- ScTiCoIr [F-43m]: r²SCAN interband contribution to ε2 at 3 eV 18, interband contribution to ε2 at 5 eV 13
- ZrMoNi2Si4 [P4mm]: r²SCAN heat of formation -0.54 eV per atom
- Gd2Sc2Ge2O [I4/mmm]: r²SCAN L* 71, CIE a* 3, CIELAB yellow-blue coordinate b* 3, CIELAB chroma C* 4
- MnRhGe [P63/mmc]: r²SCAN absorption cross section per unit volume of a small sphere in water from 400 to 700 nm 17 μm²/μm³, absorption cross section per unit volume of a small sphere in water from 700 to 1350 nm 8.1 μm²/μm³
- ThC2O6 [#15]: r²SCAN effective hole mass parallel to b 2.9 m_0, valence-band hole effective mass at an angle of 11° to the reciprocal axis c* 3.4 m_0, hole effective mass mh* at 11° from [100] 7.4 m_0
- Ga2Te3 [Cc], at 300 K: r2SCAN+rVV10 heat-carrier mean free path (median) 67 nm, median heat-carrier speed 1.7 km/s, median phonon lifetime (heat-carrying modes) 37 ps
- beta-sodium metagallate, CB electrons: r2SCAN+SOC thermopower S with 1e+18 carriers/cm³ at 900 K -510 μV/K, thermopower S with 1e+19 carriers/cm³ at 900 K -314 μV/K, thermopower S with 1e+20 carriers/cm³ at 900 K -137 μV/K
- Sn2Au8Ge [#12], tin-119 Mössbauer spectra: r²SCAN Sn Mössbauer isomer shift with respect to CaSnO3 or SnO2 2.27 mm/s, nuclear quadrupole splitting of Sn 0.29 mm/s, Sn-site Vzz -3.50 ×10²¹ V/m², Sn-site field-gradient asymmetry parameter 0.12
- Pd2IrLa8 [#12]: r²SCAN N(EF) including spin-orbit coupling 0.92 per eV per atom
- ordered HfGa0.5Al1.5 [#166]: BEEF-vdW volume 17.2 Å3/atom
- AlAuS2 [#166]: r2SCAN+rVV10 volume 19.1 Å3/atom
- cubic HfN (100) on a rock-salt MgO (100) substrate, fit 2: r2SCAN+rVV10 (remark: this method failed a lab check: work of separation) separation work 0.660 J m-2
- SnZn3K2P4 [#8]: r²SCAN effective hole mass parallel to b 0.19 m_0, hole band mass in a direction inclined at 6° to [001] 0.77 m_0, valence-band hole effective mass at an angle of 6° to the reciprocal axis a* 4.3 m_0
- TiHf2O6 [#14]: r²SCAN energy of the self-trapped electron level below the conduction band edge 1.64 eV, electron self-trapping energy 0.74 eV, electron self-trapping energy at a metal or metalloid site 0.74 eV
- PtLa4CTe2 [#166], (01-15) face: r²SCAN work function φ 3.06 eV
- Ta3ScS6 [#155]: HSE06 total magnetic moment per atom 0.00 μB per atom
- caesium iodate [#160], -0.8% biaxial strain in the (0001) plane: r²SCAN (remark: doubtful: two programs disagree under PBEsol) calculated Eg (direct) 3.383 eV; vs observed: unstrained CsIO3 (R3m): band gap 4.2 eV (powder)
- AlGa2In2P5 [#119]: optB88-vdW calculated band gap 1.11 eV
- Na4P3 [#63]: r²SCAN P 3p PDOS at EF (states/eV/P atom) 0.28
- CsCl-type AlIr: r2SCAN+DMFT at 600 K with a fixed double counting DMFT magnetic-ion character of the band-edge states (lesser of the two edge values, 0 if there is no gap or a broad band defines it) 0.00 %
- Rb6Au2O [P21/c]: r²SCAN calculated band gap 0.00 eV
- La3Ba2Si3O12F [#176], at 600 K: r²SCAN phonon frequency below which 50% of the heat is carried for a grain size of 100 nm 45 cm^-1, phonon frequency below which 90% of the heat is carried for a grain size of 100 nm 211 cm^-1
- Pt3TeO8 [#186]: r²SCAN distance to the convex hull 129 meV atom⁻¹, crystal binding energy relative to isolated atoms 4.11 eV per atom, D_calc 9.12 g/cm³, ΔEf with SOC -0.621 eV per atom
- Bi3Ba2KO9 [#164]: G0W0 from r2SCAN G0W0 band narrowing at the Fermi level (r2SCAN starting point) -7 %, G0W0 occupied bandwidth (r2SCAN starting point) 13.68 eV, G0W0 quasiparticle weight at the Fermi level (r2SCAN starting point) 0.678
- C9H7FeO4 [#2]: r2SCAN+rVV10 Pugh's ratio B/G 1.98, longitudinal elastic wave velocity (vl) 3.77 km/s, vt 2.07 km/s, average speed of sound 2.31 km/s, Debye temperature θD 322 K, κph,min 0.97 W/m-K
- Nb2FeMn [Fm-3m]: LDA lowest ω_opt(Γ) (< 0 if imaginary) 206.7 cm^-1
- Al2GaZn5 [#55]: r²SCAN unscreened free-carrier plasma energy ħω_p 10.98 eV, minimum Drude plasma frequency over polarization directions 10.46 eV, lowest plasmon frequency 13.69 eV, negative of the ratio of the real to the imaginary part of the permittivity at 633 nm 1.1, opaque-surface solar absorptance α_sol 11 %, light transmittance τv of a 10 nm layer 12 %
- ZnPd6La2 [#164]: r²SCAN (remark: metallic, and in good metals electrons carry most of the heat) κe (Wiedemann–Franz, 300 K) 57 W/m-K, Pugh's ratio B/G 3.42, longitudinal elastic wave velocity (vl) 4.08 km/s, vt 1.87 km/s, average speed of sound 2.11 km/s, Debye temperature θD 235 K, κph,min 0.61 W/m-K
- Ga5Ca3 [#63], p-type carriers: r2SCAN+SOC (remark: The undoped crystal's own electrons and holes change the coefficient by 10 μV/K or more up to 10²¹ per cm³ at 300 K, up to 10²¹ at 600 K and up to 10²¹ at 900 K, and the second set's often at heavier doping and lower temperature too. Those values hang on the overlap, and on giving electrons and holes the same relaxation time. r2SCAN can close a real gap. HSE06 gives these bands no gap) thermopower S with 1e+18 carriers/cm³ at 300 K 5 μV/K, thermopower S with 1e+19 carriers/cm³ at 300 K 5 μV/K, thermopower S with 1e+21 carriers/cm³ at 300 K 4 μV/K
- Ba3As2P [#189], p-type carriers: HSE06+SOC thermopower S with 1e+18 carriers/cm³ at 900 K -50 μV/K, thermopower S with 1e+19 carriers/cm³ at 900 K 513 μV/K, thermopower S with 1e+20 carriers/cm³ at 900 K 342 μV/K, thermopower S with 1e+21 carriers/cm³ at 900 K 181 μV/K
- Zn7Mg13Sb4O28F4 [#121], ion: Mn2+, site: Mg: a hybrid's calculation of manganese's light (HSE06 ΔSCF on r2SCAN+U's structure, scaled to measurement) emission energy Eem of Mn²⁺ 2.61 eV
- potassium tetrachloridoferrate(III) [#52]: r2SCAN+U+rVV10 distance to the convex hull 0.0 meV atom⁻¹, D_calc 2.35 g/cm³